Simulation summary

monoclinic Hg2Sn2SeTe3 [C2/m]; LDA (remark: doubtful: it includes the strain energy of another functional's geometry); formation energy: -0.19 eV per atom
orthorhombic La3BS6 [Cmc21]; r²SCAN; formation energy: -1.96 eV per atom
Bi2Sn2Te5 [P-3m1]; r²SCAN; formation energy: -0.27 eV per atom
tetragonal Sr2SnSb2 [P4/mbm]; r2SCAN+rVV10; formation energy: -0.83 eV per atom
orthorhombic Zr3SiO [Cmcm]; r²SCAN; formation energy: -1.64 eV per atom
monoclinic RhOSe [C2/c]; r2SCAN+rVV10; formation energy: -0.67 eV per atom
hexagonal YCo3B2 [P6/mmm]; vdW-DF-cx; formation energy: -0.55 eV per atom
orthorhombic Sc6Fe2Pb [Immm]; PBEsol; formation energy: -0.27 eV per atom
trigonal InSnAsSe [P3m1]; r2SCAN+rVV10; formation energy: -0.35 eV per atom
CdI2-type zirconium(IV) telluride; r2SCAN+rVV10; formation energy: -1.06 eV per atom; vs observed: formation enthalpy -294.1 kJ/mol (powder, 298.15 K, fluorine combustion calorimetry)
orthorhombic Zn5CdSiO8 [Immm]; r²SCAN; formation energy: -1.75 eV per atom
monoclinic Sc2Ti4Ge3C3 [C2/c]; r²SCAN; formation energy: -0.86 eV per atom
body-centered cubic molybdenum; r²SCAN; formation energy: 0.00 eV per atom
orthorhombic PtCu2Al3 [Cmmm]; PBEsol; formation energy: -0.47 eV per atom
RuAsP3 [Pc]; r2SCAN+rVV10; formation energy: -0.43 eV per atom
tetragonal Sr10Si6F [I-42m]; r²SCAN; formation energy: -0.82 eV per atom
Sn0.762W0.238S2 [P-3m1], random solid solution; r2SCAN+rVV10; formation energy: -0.51 eV per atom
rhombohedral LuBiO2 [R-3m]; MACE-MPA-0 (machine-learned potential); formation energy: -2.65 eV per atom
cubic Sr6Sn2NF [Fm-3m]; r2SCAN+rVV10; formation energy: -1.38 eV per atom
monoclinic In2NpBr8 [C2/m]; r2SCAN+rVV10; formation energy: -1.17 eV per atom
rhombohedral Na6AmO6 [R-3]; r²SCAN; formation energy: -1.88 eV per atom
trigonal Pt2ZrS4Te2 [P3m1]; LDA (remark: doubtful: it includes the strain energy of another functional's geometry); formation energy: -0.68 eV per atom
tetragonal AgPN2 [I-42d]; HSE06; formation energy: -0.10 eV per atom
V12C7 [R3m], no spin; r²SCAN; formation energy: -0.55 eV per atom